Simulation summary

| Formula | Space group | Case | Theory | γ [mJ/(mol K²)] | experimental value |
|---|---|---|---|---|---|
| hafnium tantalum niobium carbide (HfTaNbC3) | #44 | [100] axis strained uniaxially by -1.5% | PBEsol+DMFT | 4.392 | - |
| intermetallic Ti3RuCoCu | #139 | - | PBEsol+DMFT | 22.338 | - |
| strontium iron cobalt nitride (Sr4FeCo3N8) | #8 | - | PBEsol+DMFT | 44.18 | - |
| niobium tantalum iridium oxide (Nb2TaIrO8) | #44 | - | PBEsol+DMFT | 10.84 | - |
| intermetallic NiAu3 | #139 | - | PBEsol+DMFT | 9.956 | - |
| PdTe2 | Pa-3 | - | PBEsol+DMFT | 4.359 | PdTe2 (P-3m1): Sommerfeld coefficient = 6 mJ/(mol K²) (from 0.4 to 3 K, from the normal state's heat capacity, on a single crystal) |
| vanadium copper germanide (VCu2Ge) | #139 | [110] axis strained uniaxially by -2% | PBEsol+DMFT | 15.272 | - |
| intermetallic Pd3Co2In2 | #12 | biaxially strained by +3% in the (100) plane | PBEsol+DMFT | 87.57 | - |
| RuCo2Ni | P-6m2 | (11-20) surface, 3.8 Å film | PBEsol+DMFT | 151.44 | - |
| hafnium cobalt germanide (HfCoGe2) | #129 | biaxially strained by +1.5% in the (110) plane | PBEsol+DMFT | 6.112 | - |
| FeS2I | #12 | - | PBEsol+DMFT | 15.036 | - |
| intermetallic Ni3Pt4Cu | #123 | +3% strain along the [001] axis, no transverse cell relaxation | PBEsol+DMFT | 57.592 | - |
| rhodium platinum germanide (RhPtGe) | #216 | (110)-oriented surface, film 4.1 angstroms in thickness | PBEsol+DMFT | 8.784 | - |
| ZrTi3N4 | I4/mmm | (100) surface, 4.3 Å film | PBEsol+DMFT | 7.568 | - |
| sodium nickel oxide (NaNiO2) | #59 | (100)-oriented surface, film 11.2 angstroms in thickness | PBEsol+DMFT | 18.696 | - |
| intermetallic MgNbRuAl | #216 | (110)-oriented surface, film 4.4 angstroms in thickness | PBEsol+DMFT | 14.276 | - |
| HfNb2TaC4 | Pmm2 | - | PBEsol+DMFT | 7.120 | - |
| intermetallic Cr12Ir3Rh | #202 | - | PBEsol+DMFT | 88.02 | - |
| silver copper gallium sulfide (AgCu2GaS4) | #31 | [001] axis strained uniaxially by -1% | PBEsol+DMFT | 15.960 | - |
| intermetallic TiWPt2Al4 | #25 | - | PBEsol+DMFT | 10.128 | - |
| Ti2AlO5 | Cmcm | - | PBEsol+DMFT | 9.288 | - |
| SrCo2In2 | I4/mmm | on the lattice of SrIr2In2 | PBEsol+DMFT | 21.980 | - |
| strontium palladium phosphide (SrPdP) | #109 | (100)-oriented surface, film 6.3 angstroms in thickness | PBEsol+DMFT | 3.921 | - |
| TiRh4Zn2Al | P4/mmm | - | PBEsol+DMFT | 4.712 | - |